Task: estimate the r2SCAN+rVV10 result for Cd<sub>4</sub>ZnSe<sub>5</sub> [R3m].
Answer: highest phonon frequency 232 cm-1, highest longitudinal phonon frequency at gamma 232 cm-1, mean phonon frequency 128 cm-1, Debye temperature of the mean phonon frequency 246 K, widest phonon gap 0 cm-1 and zero point energy 23.9 meV/atom

Q: What does r2SCAN shifted to the HSE06 gap give for KNaCrO4 [P3m1]?
A: The onset of direct absorption at 1 per μm is 4.52 eV, the calculated onset above band gap is 0.07 eV, the onset of direct absorption at 10 per μm is 4.62 eV, the direct absorption at 589 nm is 0.00 per μm and the efficiency of an ideal solar cell 0.5 μm thick by direct absorption is 0.0 %.

Task: estimate the r2SCAN+rVV10 result for a GeSe(100) (Pnma)/Nd<sub>2</sub>O<sub>2</sub>Te(101) (I4/mmm) junction.
Answer: work of separation 0.680 J/m², shortest distance across 1.81 Å and interface dipole 1.48 eV

Task: estimate the optB88-vdW result for a nitrogen dopant on an oxygen site (5-fold site) in CsIO<sub>3</sub> [Pmn2<sub>1</sub>] (1/18 substitution).
Answer: net spin moment of the cell 1 μB and largest spin moment on one atom 0.859 μB

Task: estimate the r2SCAN result for Ca<sub>4</sub>NiZn<sub>3</sub> [Pmm2].
Answer: mean Bader basin volume (Ca) 16.7 Å³, mean Bader basin volume (Ni) 32.0 Å³ and mean Bader basin volume (Zn) 33.7 Å³

Q: What does r2SCAN give for La<sub>2</sub>AgO [Cmcm]?
A: The volume is 23 Å³ per atom.

Task: estimate the r2SCAN result for EuFe2As2 [I4/mmm].
Answer: magnetic moment 0.0 μB per atom
Experiment gives EuFe2As2 (Fmmm) a saturation moment per atom of 1.4 μB (in a saturating field, along c, 2 K, SQUID magnetometry).

Task: estimate the r2SCAN result for Sc<sub>5</sub>Ge<sub>3</sub> [P6<sub>3</sub>/mcm].
Answer: bulk modulus 91 GPa